According to r²SCAN, orthorhombic CSe<sub>3</sub>Y<sub>4</sub> (Cmmm) has an average volume per atom of 22.2 A^3/atom.
At the r²SCAN level, cubic intermetallic V<sub>3</sub>Fe (Pm-3n) shows a formation energy of -0.06 eV per atom.
According to r²SCAN with HSE06's shift, amorphous B45N40H10C5 at 2.497 g/cm³ (remark: a learned potential made the glass; this method failed a lab check: refractive index) has an index of refraction at 633 nm of 2.210.
At the r²SCAN+rVV10 level, monoclinic Ge<sub>2</sub>K<sub>2</sub>O<sub>7</sub>Si (P2<sub>1</sub>) shows a formation energy of -2.25 eV per atom.
At the r²SCAN+rVV10 level, Ir(001) on ZnWO4(010) (wolframite structure) (remark: this method failed a lab check: a work of adhesion's change between two substrates) shows an interfacial cleavage energy of 1.12 J m⁻², a work of adhesion (capped at twice the metal surface energy) of 1.12 J m⁻² and a Young–Dupré contact angle of 133 degrees.
According to r²SCAN, rhombohedral intermetallic FeCo<sub>4</sub>Ga<sub>5</sub> (R-3m) has an average volume per atom of 11.8 A^3/atom.
At the r²SCAN level, CaPd6Bi6 (Immm) shows a hyperbolic spectral bandwidth Δ(ħω) of 0.00 eV and an interband ε<sub>2</sub> averaged over 800–2500 nm of 43.
According to r²SCAN, Rh2Zn3Sn2 (P63/mmc) has a DOS at E<sub>F</sub> of 0.42 per eV per atom.
According to r²SCAN, rhombohedral BiO<sub>6</sub>SbZn<sub>2</sub> (R3) has a shear modulus of elasticity of 50.2 GPa, an elastic modulus of 131 GPa, a negative ratio of transverse to axial strain of 0.31, a theoretical density of 7.02 g/cc, a bulk modulus of elasticity of 97.8 GPa and an A^U of 1.4.
At the r²SCAN level, Y4O4S3 (Amm2) (at 300 K) shows a median free path ℓ of the phonons that carry heat of 21 nm, a median group velocity of heat-carrying phonons of 3.1 km/s and a median phonon scattering time for heat-carrying modes of 7.0 ps.
According to HSE06, Ba3BiI3 (Pm-3m) has a computed band gap E<sub>g</sub> of 1.30 eV.
According to r²SCAN, tetragonal Ba<sub>2</sub>SrZr<sub>2</sub>O<sub>7</sub> (barium strontium zirconium oxide) (I4/mmm) has a m<sub>n</sub>* parallel to the (001) plane of 0.38 mₑ.
According to r²SCAN, rhombohedral Ru<sub>2</sub>Cu<sub>4</sub>Si (ruthenium copper silicide) (R-3m) has a net spin moment of 0.06 μB/atom.
Experiment gives Ag2SO4 (Fddd) a formation enthalpy of -716 kJ/mol (298.15 K, evaluated thermochemical table). At the r²SCAN+D4 level, orthorhombic Ag2SO4 (Fddd) shows a formation energy of -1.01 eV per atom.
According to r²SCAN, Heusler HfInPd<sub>2</sub> has a bulk modulus B<sub>0</sub> of 160 GPa.
According to r²SCAN, tetragonal MnRu<sub>3</sub>Si<sub>2</sub> (manganese ruthenium silicide) (P4/mmm) has a worst-axis resistivity scaling figure of merit ρ<sub>0</sub> × λ of 37.6 ×10⁻¹⁶ Ω m².